Calculated properties

According to DFT-r2SCAN, MgPdTeO6 [P-31c] (at 300 K) has a median free path (heat carriers) of 56 nm, a median speed (heat carriers) of 3.3 km/s and a median lifetime (heat carriers) of 14 ps. At the DFT-r2SCAN level, WCo3 [P-6m2] shows a unscreened plasma energy of free electrons of 4.88 eV, a least unscreened plasma energy over polarisations of 1.87 eV, a lowest plasmon of 15.08 eV, a plasmonic quality −ε1/ε2 at 633 nm of 0.39, a sunlight absorbed by an opaque piece of 31 % and a daylight through a 10 nm film of 12 %. According to DFT-r2SCAN, rhombohedral Sc6O2N [R-3] has an energy of formation of -1.84 eV/atom. At the DFT-HSE06 level, K3SnAs3 [Cm] shows a computed band gap of 0.00 eV. According to DFT-r2SCAN, Th2Ag [I4/mcm] has a width of hyperbolic range of 0.00 eV and a mean interband ε2 from 800 to 2500 nm of 71. At the DFT-r2SCAN level, orthorhombic CaRhSb [Pnma] shows a permittivity at 633 nm (ε1) of 0.64 and a permittivity at 633 nm (ε2) of 6.8. According to DFT-r2SCAN, the (110) surface of PrMn4Al8 [I4/mmm] (ending in 2 Al over 2 Al and 2 Mn and, on the other side, ending in PrMn2 over 2 Al) has a mean surface energy of 1.59 J/m² and a mean tensile surface stress averaged over directions of 0.7 N/m. At the DFT-HSE06 level, monoclinic Fe5Sn [C2/m] (ferromagnetic order) shows a density of states within about 0.2 eV of the Fermi level of 0.333 states/eV per atom, a spin polarisation near the Fermi level of -34.37 % and a largest spin moment on one atom of 2.949 μB. According to DFT-r2SCAN, hexagonal K3SmGa3B12S12I [P6_322] has a quadrupole coupling size (Ga) of 24.3 MHz, a highest NQR line (Ga) of 13.2 MHz, a field gradient Vzz (I) of 0.91 ×10²¹ V/m², a field gradient's asymmetry (I) of 0.00, a quadrupole coupling size (I) of 15.2 MHz and a highest NQR line (I) of 4.56 MHz. According to r²SCAN+rVV10, monoclinic Ra2Cu2PuSe5 [C2/m] has a mean Bader charge (Ra) of 1.48 e, a mean Bader charge (Cu) of 0.37 e, a mean Bader charge (Pu) of 1.76 e and a mean Bader charge (Se) of -1.09 e. At the DFT-r2SCAN level, ScCo on AlGaN2(0001) shows an interface energy of 0.60 J/m². According to r²SCAN+rVV10, monoclinic HfSbSe4 [C2/m] (nonmagnetic calculation) has a density of 6.34 g/cm³ and a cohesive energy of 4.24 eV/atom. According to r²SCAN+U, triclinic Na2LiTiCl6 [P1] has a mean electron mass of 16.00 m_e. According to r²SCAN+rVV10, trigonal ordered HfTe0.5Se1.5 [P-3m1] has a computed band gap of 0.22 eV. According to r²SCAN+rVV10, K2BaBr6 [P-1] has an energy above hull of 41 meV/atom, a cohesive energy of 3.15 eV/atom and a density of 3.80 g/cm³. According to DFT-HSE06, F on O's site in epsilon-Ag2V4O11 [C2/m] (site 4i at 0.18 0 0.02) (remark: further charges may be stable) has a transition level above valence band (+1/0) of 1.29 eV and a transition level below conduction band (+1/0) of 0.61 eV. According to DFT-r2SCAN, tetragonal BaNd2Sc2O7 [P4_2/mnm] has an energy of formation of -3.66 eV/atom. According to DFT-PBEsol, rhombohedral zinc monoselenide [R3m] has a bulk modulus of 65 GPa. When ZnSe (F-43m) is measured, the bulk modulus is 62.4 GPa. According to DFT-HSE06, monoclinic Al2Se2S [C2/m] has a computed band gap of 2.83 eV. At the PBEsol+DMFT level, the orthorhombic La2Pd2Cu(100) surface [Immm] (d_slab = 6.8 Å) shows a largest lasting moment of a d shell in the paramagnet of 0.023 μB, a largest instantaneous moment of a d shell of 0.736 μB and a mass enhancement of the quasiparticles of 1.004. At the DFT-r2SCAN level, Sr5Pd2In [I4/mcm] (remark: metallic, and in good metals electrons carry most of the heat) shows a bulk over shear modulus of 1.92, a longitudinal sound speed of 3.28 km/s, a transverse sound speed of 1.82 km/s, a mean sound speed of 2.02 km/s, a Debye temperature of 186 K and a minimum lattice thermal conductivity of 0.37 W/(m K). At the DFT-r2SCAN level, orthorhombic FePt3Cu2 [Cmmm] shows a bulk modulus of 215 GPa. At the DFT-r2SCAN level, monoclinic NaHClBr [Cm] (under biaxial strain of -0.75% in the (100) plane) shows a lowest optical phonon at the zone centre (negative if imaginary) of 71.79 cm⁻¹, a mean electronic relative permittivity of 2.441 and a long-wavelength refractive index (mean over directions) of 1.562. At the DFT-r2SCAN level, the point defect Sc_Ba^{0} (site 2 of 2) in trigonal Ba3ScBi2O9 [P-3m1] (30-site supercell) shows a mean outward shift of the defect site's first shell of neighbours of -0.062 Å and a largest shift of a host atom of 0.356 Å. At the DFT-r2SCAN level, orthorhombic boron subarsenide [Cmcm] shows a bulk modulus of 191 GPa. Experimentally, B6As (R-3m) has a bulk modulus of 150 GPa (powder, 300 K, synchrotron X-ray diffraction in a diamond anvil cell). According to DFT-r2SCAN, monoclinic Ag8Sn3 [C2/m] has a density of states within about 0.4 eV of the Fermi level of 0.293 states/eV per atom, a shear modulus (Hill average) of 16.87 GPa, a Young's modulus (Hill average) of 47.46 GPa, a Poisson's ratio (Hill average) of 0.407, a longitudinal speed of sound in a polycrystal of 3.344 km/s and a transverse speed of sound in a polycrystal of 1.324 km/s. At the DFT-r2SCAN level, cubic Li6O(AsO4)I [F-43m] shows a distance to the next valence band of 0.00 eV. At the r²SCAN shifted to the HSE06 gap level, monoclinic IrBiAs [P2_1/c] shows a refractive index at 589 nm (along b) of 4.19, a refractive index at 589 nm (at 44° from a) of 4.78 and a refractive index at 589 nm (at 20° from c) of 5.01. At the DFT-r2SCAN level, monoclinic YbCuGa3 [C2/m] shows an absorption of a small sphere in water (400 to 700 nm) of 15 μm²/μm³ and an absorption of a small sphere in water (700 to 1350 nm) of 6.0 μm²/μm³. At the r²SCAN + SOC level, electrons in tetragonal tantalum tetratelluride [P4/mcc] (remark: The undoped crystal's own electrons and holes change the coefficient by 10 μV/K or more up to 10²¹ per cm³ at 300 K, up to 10²¹ at 600 K and up to 10²¹ at 900 K, and the second set's often at heavier doping and lower temperature too. Those values hang on the overlap, and on giving electrons and holes the same relaxation time. r2SCAN can close a real gap. HSE06 gives these bands no gap) shows a Seebeck coefficient at 300 K (doping 1e+18 per cm³) of -6 μV/K, a Seebeck coefficient at 300 K (doping 1e+19 per cm³) of -6 μV/K, a Seebeck coefficient at 300 K (doping 1e+20 per cm³) of -6 μV/K and a Seebeck coefficient at 300 K (doping 1e+21 per cm³) of -5 μV/K. At the r²SCAN+rVV10 level, Be3Sb2P4 [R3m] shows a net moment of 0.00 μB/atom. At the DFT-r2SCAN level, orthorhombic CaMgAl [Imma] shows a bulk modulus of 43 GPa.